Task: give the experimental result for Hg2ClO (C2/c, Z = 8, diffraction).
Answer: volume of the conventional unit cell 643 Å³

Task: give the experimental result for GdCo2B2 (body-centred tetragonal, I4/mmm, Z = 2, polycrystal, XRD Rietveld refinement).
Answer: volume of the conventional unit cell 122 Å³

Task: give the experimental result for CeGa6 (P4/nbm, Z = 2, diffraction).
Answer: volume of the conventional unit cell 281 Å³

Q: What volume of the conventional unit cell has been measured for ThCo3 (rhombohedral, R-3m, hexagonal axes, Z = 9)?
A: 538 Å³.

Q: What volume of the conventional unit cell has been measured for Pb3O2Br2 (Pnma, Z = 4, single crystal, single-crystal X-ray diffraction)?
A: 704 Å³.

Q: What volume of the conventional unit cell has been measured for Cu2Se (α, R-3m, 18 atoms per cell, hexagonal axes, structure disputed)?
A: 301 Å³.

Q: What volume of the conventional unit cell has been measured for TiCo2 (MgCu2 type (C15), Fd-3m, Z = 8, Ti-rich side, X-ray diffraction)?
A: 301 Å³.

Q: What volume of the conventional unit cell has been measured for GaP (F-43m, 8 atoms per cell)?
A: 166 Å³.